First-principles data

With r²SCAN, we obtain for B4PAsSb2 [#25] (at 2 GPa) a lowest optical-branch frequency at the BZ center (negative for an imaginary mode) of 114.2 cm-1.
With r2SCAN+rVV10 with HSE06 band edges, we obtain for a Ba-on-Zr antisite defect (BaZr) in perovskite ZrBaS3 (in the growth that favours it most) (remark: further charges may be stable) a defect formation energy E^f for a mid-gap Fermi level of 2.74 eV.
With r²SCAN, we obtain for NiYC [#131] an EPC constant λ of 0.12, a share of the total EPC constant due to the three lowest-frequency phonon branches of 22 %, a Tc of 0.00 K, an anisotropic Tc of 0.00 K, a γ (with electron-phonon mass enhancement) of 2.9 mJ/(K² mol of formula units) and a sum of the spin-up and spin-down DOS at the Fermi energy of 0.37 per eV per atom.
Calculations on InAl3N4 [Cm] with r2SCANh yield a magnetic moment per atom of 0.00 μ_B/atom.
Calculations on La5PS4 [#139] with r2SCAN+rVV10 yield a density of states at the Fermi energy of 0.46 per eV per atom.
Calculations on Zr2PuPaN4 [#10] with r²SCAN yield a ΔHf of -1.84 eV per atom.
With r²SCAN, we obtain for Pt6La2Sb [#12] a Sb 5s orbital occupancy per atom of 1.4, a normalized first moment of the occupied Sb 5s projected density of states about EF of -10.83 eV, a Sb 5p orbital occupancy per atom of 3.2 and a normalized first moment of the occupied Sb 5p projected density of states about EF of -4.78 eV.
Calculations on LiCrS2 [P-3m1] with r²SCAN yield an elastic stiffness C11 of 155 GPa, an elastic stiffness C12 of 39.9 GPa, an elastic stiffness C13 of 25.7 GPa, an elastic stiffness C33 of 111 GPa, an elastic stiffness C44 of 33.3 GPa and an elastic stiffness C14 of 6.5 GPa.
Calculations on the (110) surface of HfMnIrRh [F-43m] (6.6 Å film) with GGA-PBEsol yield a work function φ of 4.56 eV.
Calculations on ordered Mg0.25Zn0.75S [#115] with GLLB-SC yield a computed band gap Eg of 4.09 eV. When Mg0.25Zn0.75S (alloy, P63mc) is measured, the band gap is 3.95 eV (film, 300 K, optical transmission).
With r2SCAN+rVV10 with HSE06 band edges, we obtain for the Mg vacancy (VMg) in Ga2Mg2SeS4 [#164] (in the growth that favours it most) a defect formation energy E^f for a mid-gap Fermi level of 1.46 eV.
With PBEsol+DMFT, we obtain for the NiPt4Co3(100) surface [#139] (3.8 Å film) a max. long-lived d moment (PM state) of 1.897 Bohr magnetons and a largest instantaneous d-electron local moment of 2.023 Bohr magnetons.
Calculations on AlRhNiSc [#216] with r²SCAN yield a bulk elastic modulus of 159 GPa.
Calculations on Y3InO6 [R-3] with HSE yield a computed band gap Eg of 5.22 eV. In experiments on Y1.5In0.5O3 (alloy, Ia-3), the band gap is 4.7 eV (film, UV-vis transmission).
Calculations on In2HgSe4 [#82] with HSE06 with spin–orbit coupling yield a Seebeck tensor component Saa at 900 K without doping of -550 μV/K and an undoped thermopower at 900 K with ∇T along c of -509 μV/K.
Calculations on PuOTe [P4/nmm] with r²SCAN yield a maximum atomic magnetic moment μ_max of 3.97 Bohr magnetons, a saturation magnetisation μ_0M_s of 0.00 T, a Fermi-level spin polarization magnitude of 0.00 % and an energy of the lowest non-ferromagnetic order relative to the ferromagnetic state of -13 meV per magnetic atom.
Calculations on In3Pt12Fe [#123] with r²SCAN yield a saturation magnetisation μ_0M_s of 0.24 T and a spin polarisation P(EF) of 0.0 %.
Calculations on CuScSnSe3 [P21/m] with r2SCAN shifted to the HSE06 gap yield a n(0) of 3.21, an ion-clamped dielectric constant of 10.3, a n at 589 nm of 3.90, a double refraction at long wavelengths of 0.109, a birefringence Δn at 589 nm of 0.249 and a direct absorption onset at α = 1 μm⁻¹ of 2.01 eV.
Calculations on Ga2Au2MgSc [#164] with r²SCAN yield an interband contribution to ε2 at 0.5 eV of 27, an interband contribution to ε2 at 0.75 eV of 33, an interband contribution to ε2 at 1 eV of 24, an interband contribution to ε2 at 1.25 eV of 17, an interband contribution to ε2 at 1.5 eV of 11 and an interband contribution to ε2 at 2 eV of 14.
With optPBE-vdW, we obtain for Cs2KMoBrCl5 [I4mm] a largest local magnetic moment (spin contribution) of 2.440 Bohr magnetons and a formation energy referenced to the Fm-3m phases of Cs2KMoBr6 and Cs2KMoCl6 of 2.104 meV atom⁻¹.
With HSE, we obtain for alpha-quartz SiO2 [P3221] a computed band gap Eg of 7.87 eV. Measurements on SiO2 (P3221) find an optical gap of 8.5 eV (the onset of absorption, not the exciton's peak, at 80 K, by optical absorption, on a single crystal).
Calculations on SnAl4Zn3Ca2 [#115] with r²SCAN yield a Sn 5p orbital occupancy per atom of 3.1 and a normalized first moment of the occupied Sn 5p projected density of states about EF of -3.92 eV.
Calculations on Pd2Sr3P4 [#12] with r²SCAN yield a G of 43.6 GPa, an elastic modulus of 110 GPa, a Poisson's ratio σ of 0.26, a ρ of 5.13 g/cm³, a hydrostatic bulk modulus of 73.8 GPa and an AU of 0.21.
Calculations on SnBaGe [#156] with r²SCAN yield an average net Bader charge per Ba atom of 1.23 e, an average net Bader charge per Sn atom of -0.37 e and an average net Bader charge per Ge atom of -0.85 e.
With r²SCAN, we obtain for Pd3B [Imm2] a real part of the relative permittivity at 633 nm of -8.2 and an imaginary part of the dielectric constant at a wavelength of 633 nm of 18.
Calculations on Ba4Zn3Si [Pmm2] with r²SCAN yield a G of 10.2 GPa, an elastic modulus of 26.8 GPa, a Poisson's ratio σ of 0.32, a ρ of 4.75 g/cm³, a hydrostatic bulk modulus of 23.7 GPa and an AU of 0.66.
With r2SCAN+U and HSE06, we obtain for βII-MnLi2SiO4 a strongest infrared line wavenumber of 882 cm-1, an IR intensity of the most intense mode of 876 km/mol, a summed IR intensity ΣI_IR of 4485 km/mol and a highest LO frequency of the IR-active modes of 1002 cm-1.
Calculations on a crystalline Cr3Mo/HfO2 gate stack, with 2 interfacial O atoms per nm² with r²SCAN (remark: a learned potential made the glass; this method failed its lab check) yield a Φm,eff of 4.143 eV.
With r²SCAN, we obtain for InPt6Mg [#123] a CIELAB lightness of 85, a CIELAB a* of -7, a CIE b* of 3 and a CIE 1976 a,b chroma of 8.
Calculations on Fe2LaP2 [#139] with r²SCAN yield a lattice vibrational free energy at 50 K of 40 meV atom⁻¹, a lattice vibrational free energy at 100 K of 37 meV atom⁻¹, a lattice vibrational free energy at 200 K of 22 meV atom⁻¹, a lattice vibrational free energy at 298 K of -3 meV atom⁻¹, a lattice vibrational free energy at 600 K of -121 meV atom⁻¹ and a lattice vibrational free energy at 1000 K of -336 meV atom⁻¹.
With HSE, we obtain for ZrYP2 [#12] a V/N of 20.1 A^3/atom.
With r2SCAN+rVV10, we obtain for AgLuBaTeS2 [#11] a computed band gap Eg of 0.17 eV.